Calculated properties

chalcopyrite zinc silicon arsenide, vacancy on the Zn sublattice, Δμ at the growth limit of lowest defect ΔHf
functional: r²SCAN with HSE06 band edges
remark: further charges may be stable
formation energy for EF in the middle of the band gap: 0.91 eV

rhombohedral bismuth gallium oxide (BiGaO3) (R-3, No. 148)
functional: r²SCAN+rVV10
hole effective mass mh* in the (001) plane: 1.5 m₀
c-axis hole mass mh,c: 2.5 m₀

WMo3 (R-3m)
functional: DFT (r2SCAN)
phonon energy at which the cumulative resistivity at 77 K reaches 50% of its total: 22 meV

rhombohedral potassium tantalum oxide (K7TaO6) (R3, No. 146)
functional: DFT (r2SCAN)
calculated lowest direct bandgap: 2.590 eV

triclinic americium chloride (AmCl5) (P-1, No. 2)
functional: r²SCAN+rVV10
calculated direct band gap: 0.73 eV
calculated band gap with SOC: 0.16 eV

orthorhombic cesium copper gallium fluoride (CsCuGaF6) (Imma, No. 74)
functional: r²SCAN+U
mean Bader basin volume V_Bader of Cs: 36.9 Å3
mean Bader basin volume V_Bader of Cu: 8.7 Å3
mean Bader basin volume V_Bader of Ga: 6.4 Å3
mean Bader basin volume V_Bader of F: 14.1 Å3

WC-type niobium nitride, free holes
functional: HSE06 + spin-orbit coupling
highest power factor normalised by the relaxation time at room temperature: 9.7 ×10¹⁰ W/(m K² s)
highest power factor normalised by the relaxation time at 600 K: 33 ×10¹⁰ W/(m K² s)
highest power factor normalised by the relaxation time at 900 K: 63 ×10¹⁰ W/(m K² s)

orthorhombic Cu3NbSe2S2 (Cmm2, No. 35), vacancy on the Nb sublattice
functional: DD-RSH-CAM
remark: further charges may be stable
(0/−) thermodynamic transition level above the valence band edge: 1.86 eV
(0/−) thermodynamic transition level below the conduction band edge: 0.91 eV
(−/2−) thermodynamic transition level above the valence band edge: 2.44 eV
(−/2−) thermodynamic transition level below the conduction band edge: 0.33 eV

tetragonal rubidium calcium copper fluoride (Rb2CaCuF6) (P4/mmm, No. 123)
functional: hybrid DFT (HSE06)
calculated direct band gap: 4.16 eV

zinc-blende BeS (F-43m)
functional: DFT (r2SCAN)
LTC in the direction of easiest heat flow at room temperature from the phonon Boltzmann equation at the r2SCAN level: 149.82 W m⁻¹ K⁻¹

γ-yttrium disilicate, Cr replacing Y
functional: r²SCAN with HSE06 band edges
(−/2−) thermodynamic transition level above the valence band edge: 6.59 eV

tetragonal UIrGa5 intermetallic (P4/mmm, No. 123), (100) facet, 3 Ga termination above UIrGa2
functional: DFT (r2SCAN)
E_vac − EF: 4.7 eV

μ-Mo6Co7, (01-12) facet, Mo2Co2 termination above Co
functional: DFT (r2SCAN)
E_surf: 2.8 J m-2

monoclinic potassium strontium protactinium selenide (K2SrPaSe4) (P2/m, No. 10)
functional: r²SCAN+rVV10
Sr-site Vzz: 2.93 ×10²¹ V/m²
η of the EFG at Sr: 0.48
magnitude of CQ(Sr): 21.6 MHz
frequency of the uppermost Sr NQR line: 3.54 MHz

monoclinic K2NbBr4Cl2 (C2/m, No. 12)
functional: hybrid DFT (HSE06)
maximum absolute site-projected moment within Nb spheres: 0.62 μB

Y2NiPdO6 (C2/m)
functional: r²SCAN+U
electron effective mass m* along a direction tilted 9° from the reciprocal axis a*: 2.2 m₀
b-axis electron effective mass: 7.7 m₀
conduction-band effective mass at 9° from the c axis: 8.0 m₀

orthorhombic lithium actinium plutonium sulfide (LiAc2PuS5) (Cmc2_1, No. 36)
functional: DFT (r2SCAN)
magnitude of ms(Pu) with SOC: 4.46 μB

cubic La12Ni6In intermetallic (Im-3, No. 204)
functional: DFT (r2SCAN)
occupation n_5s per In atom: 1.3
occupied In 5s band center relative to the Fermi level: -5.37 eV
occupation n_5p per In atom: 2.2
occupied In 5p band center relative to the Fermi level: -1.25 eV

monoclinic vanadium telluride (V2Te3) (C2/m, No. 12)
functional: r²SCAN+rVV10
E_hull: 145 meV atom⁻¹
cohesive energy per atom: 3.91 eV per atom
crystal density: 6.24 g/cm3
formation energy per atom including spin-orbit coupling: -0.429 eV per atom

orthorhombic La3Ni8Zn3 intermetallic (Immm, No. 71)
functional: DFT (r2SCAN)
volume: 17 Å³/atom

tetragonal TaCoIr2 intermetallic (P4/mmm, No. 123)
functional: DFT (r2SCAN)
Ta-site Vzz: -6.62 ×10²¹ V/m²
η of the EFG at Ta: 0.00
magnitude of CQ(Ta): 507 MHz
frequency of the uppermost Ta NQR line: 109 MHz
Co-site Vzz: -3.21 ×10²¹ V/m²
η of the EFG at Co: 0.00

hexagonal Zr (10-11)/rhombohedral GeTe (11-20)
functional: r²SCAN+rVV10
shortest nearest-neighbor distance across the interface: 2.73 Å
interface dipole barrier: -0.55 eV

orthorhombic manganese silicon nitride (MnSiN2) (Pna2_1, No. 33)
functional: hybrid DFT (HSE06)
calculated Eg: 3.9 eV
experiment: band gap 3.5 eV (powder, diffuse reflectance)

cubic BaSnO3 (110)/cubic BeSe (110)
functional: r²SCAN+rVV10
work of separation: 1.52 J m-2
shortest nearest-neighbor distance across the interface: 1.52 Å
interface dipole barrier: -1.21 eV

TiPdGe (P-62m), +2.4% uniaxial strain along [0001], other dimensions held
functional: DFT (PBEsol)
density of states within about 0.2 eV of the Fermi energy: 0.583 states/eV per atom
total energy per atom referenced to zero strain: 5.827 meV atom⁻¹
applied uniaxial stress (σ > 0 for tension): 4.817 GPa

rhombohedral barium lutetium yttrium sulfide (Ba3LuYS6) (R-3c, No. 167)
functional: r²SCAN+rVV10
Ba-site Vzz: 5.12 ×10²¹ V/m²
η of the EFG at Ba: 0.49
magnitude of CQ(Ba): 29.2 MHz
frequency of the uppermost Ba NQR line: 15.2 MHz
Lu-site Vzz: -5.95 ×10²¹ V/m²
η of the EFG at Lu: 0.00

monoclinic silver tellurite (Ag2TeO3) (P2_1/c, No. 14), hole self-trapping
functional: DFT (r2SCAN)
energy gain upon self-trapping: 0.36 eV
Et − Ev: 1.06 eV
lattice distortion energy: 0.70 eV
hopping energy barrier E_hop: 0.20 eV

amorphous Ge22Se53Te25
functional: r²SCAN+rVV10
remark: a learned potential made the glass
mass per unit volume: 4.593 g/cm3
Young's modulus E: 15.906 GPa
mean coordination number ⟨r⟩: 2.450
average bond length d_avg: 2.465 Å
E_form: -0.098 eV per atom

cristobalite-type BPO4 (I-4)
functional: vdW-DF-cx
enthalpy of formation: -2.4 eV per atom

hexagonal YPt2Zn3 intermetallic (P6/mmm, No. 191)
functional: DFT (r2SCAN)
reflectance at a wavelength of 450 nm: 45 %
reflectance at a wavelength of 550 nm: 55 %
reflectance at a wavelength of 633 nm: 69 %
reflectance at a wavelength of 650 nm: 71 %

trigonal magnesium bismuthide
functional: B3LYP
enthalpy of formation: -0.4 eV per atom
experiment: formation enthalpy -36.5 kcal/mol

monoclinic SrLaI2Br2 (C2/c, No. 15)
functional: r²SCAN+rVV10
N(EF): 0.095 per eV per atom